When ZrNbPd [P4/nmm] is calculated with r2SCAN, the Re ε_r at 633 nm wavelength is -0.63 and the imaginary part of the relative permittivity at 633 nm is 25.
We ran GAM on Na3CrH6 [C2/m] and found that its maximum local spin moment is 3.125 μB.
We ran r2SCAN on tetragonal FeNi₂AuN [P4/mmm, #123] and found that its N(E_F) with SOC is 0.59 per eV per atom.
When Ba-I is calculated with revTPSS, the V/N is 61.6 Å³/atom. Measurements on it find a volume of 63.44 Å³/atom (300 K, diffraction).